At the r²SCAN level, tetragonal ZrMo3 (#123) shows a zirconium 4d density of states at the Fermi energy per eV per zirconium atom of 0.47 and a molybdenum 4d density of states at the Fermi energy per eV per molybdenum atom of 0.64. According to r²SCAN, tetragonal Mg4Pd4Pt5 (#87) has a real part of the dielectric function at 633 nm of -10 and an Im(ε) at 633 nm of 23. At the G0W0@r2SCAN level, rhombohedral RbErS2 (#166) (remark: 4f levels left out) shows a lowest direct QP gap from one-shot GW starting from r2SCAN of 4.86 eV and a ΔE_g (direct minus fundamental, G0W0 from r²SCAN) of 0.77 eV. According to HSE, triclinic ZnCdSn2P3As (#1) has a volume of 24.8 Å³ per atom. According to r2SCAN with HSE06 band edges, a H_i center in orthorhombic YAgSe2 (#19) has a trap level E_t − E_v (-/+) of 1.11 eV and a trap depth E_c − E_t (-/+) of 0.94 eV. At the r2SCAN+rVV10 level, tetragonal Ba2SrPd4Bi3 (#115) shows an imaginary part of the interband dielectric function at 0.5 eV of 46, an imaginary part of the interband dielectric function at 0.75 eV of 27, an imaginary part of the interband dielectric function at 1 eV of 17, an imaginary part of the interband dielectric function at 1.25 eV of 12, an imaginary part of the interband dielectric function at 1.5 eV of 19 and an imaginary part of the interband dielectric function at 2 eV of 11. According to r2SCAN+rVV10 with HSE06 band edges, tetragonal SrO2(001) grown on rhombohedral GeTe(11-20) has a hole barrier from SrO2 into GeTe of -1.70 eV and an electron barrier from GeTe into SrO2 of 2.30 eV. According to LDA, orthorhombic PtIrNi2Al4 (#25) has a ΔE_f of -0.83 eV atom⁻¹. According to PBEsol+DMFT, a (010)-oriented surface of orthorhombic Ti2Ta2Zn (#69) (film 4.3 angstroms in thickness) has a largest screened d-shell local moment in the paramagnetic phase of 0.355 Bohr magnetons, a maximum equal-time d-shell moment of 1.720 Bohr magnetons and a quasiparticle mass renormalisation of 1.242. At the HSE level, a (11-20)-oriented surface of hexagonal perovskite cesium vanadium trichloride (film 10.8 angstroms in thickness) (remark: not the ground state) shows an average nearest-neighbor distance of 2.683 Å, a geometric slab thickness excluding atomic radii of 10.57 Å and a minimum atomic pair distance r_min of 2.456 Å. According to RPBE, tetragonal Mn3O4 (trimanganese tetroxide) (#141) has a G (polycrystalline average) of 40.6 GPa, an isotropic Young's modulus of 107 GPa, an effective isotropic Poisson ratio of 0.320, a C11 of 226 GPa, a C12 of 71.2 GPa and a C13 of 69.3 GPa. At the r2SCAN+rVV10 with HSE06 band edges level, a S_O center in triclinic C14H13N5O5 (#2) (chemical potentials from equilibrium with the compound's decomposition products, position 2i, (x, y, z) = (0.35, 0.43, 0.18)) (remark: Its formation energy is below zero at every Fermi level, so either the crystal takes up this defect in bulk, or a competing phase that would limit it isn't listed) shows a formation energy ΔE_f with the Fermi level at the center of the bandgap of -0.48 eV. According to HSE, C26H40FeN2O2 (P-1) has a calculated minimum direct band gap of 5.02 eV and a calculated energy gap including spin-orbit interaction of 4.99 eV. At the r2SCAN+rVV10 level, Al2Se2IBr (Cm) shows an energy above hull (E_hull) of 21 meV per atom, an atomization energy per atom of 3.64 eV atom⁻¹, a theoretical density of 3.82 g cm⁻³ and an E_form (SOC) of -0.992 eV atom⁻¹. At the r2SCAN with HSE06 band edges level, Te vacancy in Be5Te3Se2 (I-4m2) (site 4f at 0 0.5 0.64) shows a trap level E_t − E_v (+/2+) of 1.14 eV, a trap depth E_c − E_t (+/2+) of 1.52 eV, a trap level E_t − E_v (0/+) of 1.28 eV, a trap depth E_c − E_t (0/+) of 1.38 eV, a trap level E_t − E_v (-/0) of 2.41 eV and a trap depth E_c − E_t (-/0) of 0.25 eV. According to r²SCAN, hexagonal ZrPdAl (#189) has a bulk modulus B of 146 GPa. At the r2SCAN+rVV10 with HSE06 band edges level, tetragonal CuGaS2(110) grown on monoclinic HfS3(001) shows a hole barrier from CuGaS2 into HfS3 of 1.04 eV and an electron barrier from HfS3 into CuGaS2 of 1.28 eV. At the MVS level, rhombohedral HfGe5N8 (#166) shows a calculated widest DOS gap near the Fermi level E_F of 2.006 eV and a calculated electronic gap between occupied and empty levels of 2.006 eV. At the r²SCAN level, rhombohedral YZr2Zn9 (#166) (remark: metallic, and in good metals electrons carry most of the heat) shows a B/G ratio of 1.74, a longitudinal acoustic velocity of 5.02 km/s, a S-wave velocity V_S of 2.86 km/s, an average elastic wave velocity v_m of 3.18 km/s, a characteristic Debye temperature Θ of 372 K and a minimum lattice thermal conductivity κ_min of 0.92 W/m-K. At the r2SCAN+rVV10 level, monoclinic Cs2SrThSe4 (#10) shows a B/G ratio of 1.77, a longitudinal acoustic velocity of 3.37 km/s, a S-wave velocity V_S of 1.91 km/s, an average elastic wave velocity v_m of 2.13 km/s, a characteristic Debye temperature Θ of 193 K and a minimum lattice thermal conductivity κ_min of 0.37 W/m-K. According to r2SCAN+rVV10 shifted to the HSE06 gap, Li4GaBr5 (P3m1) has a n_o(589 nm) of 1.82 and a refractive index at 589 nm for light polarized along c of 1.87. According to GGA-PBEsol, Ba2V2Te2O11 (P21/m) has a volume of 15.9 Å³ per atom. When it is measured, the volume is 16.18 Å³/atom (293 K, diffraction). According to r2SCAN+rVV10, TaN(10-10) (P-6m2) on an orthorhombic Nb5B6(010) substrate has a work per unit area to separate the interface into two free surfaces of 3.66 J m-2, a smallest cross-interface atomic separation of 2.04 Å and a work function difference (TaN minus Nb5B6) of 1.39 eV. According to r2SCAN+rVV10, tetragonal NiFeSe2 (#115) has a V_zz(Ni) of -4.04 ×10²¹ V/m², an EFG asymmetry parameter η at the Ni site of 0.59, an abs(C_Q) for Ni of 15.8 MHz, a maximum nickel nuclear quadrupole resonance (NQR) frequency of 8.35 MHz, a V_zz(Fe) of 1.21 ×10²¹ V/m² and an EFG asymmetry parameter η at the Fe site of 0.00. At the HSE06 + SOC level, holes in PdPtS2 (Pmmm) shows a (PF/τ)_max (300 K, abs(S) ≥ 100 μV/K) of 19 ×10¹⁰ W/(m K² s). According to HSE, monoclinic Hf2NiSi2 (#12) (+1.2% equibiaxial strain in (001)) has a calculated bandgap of 0.00 eV. According to HLE17, trigonal VMo2S4Te2 (#156) has a total magnetic moment per atom of 0.13 μB/atom. At the BEEF-vdW level, AuSn2Sb (R3m) (remark: doubtful: it includes the strain energy of another functional's geometry) shows a ΔE_f of 0.01 eV atom⁻¹. At the r²SCAN level, tetragonal La2Ir5P2 (#123) shows a number of 3p electrons per phosphorus atom in filled states of 3.4 and a phosphorus 3p band centre (filled states only, Fermi level at zero) of -5.54 eV. According to r²SCAN, a (100)-oriented surface of cubic SrPt2 (#227) (terminated by half a plane of Pt over Sr) has a work function φ of 3.24 eV. At the r2SCAN with HSE06 band edges level, Tl3Zr on amorphous ZrO2 (remark: a learned potential made the glass; doubtful) shows a φ_Bp of 4.07 eV. At the GGA-PBEsol level, LiGa2Ge (P4/mmm) shows a bulk modulus B of 58 GPa.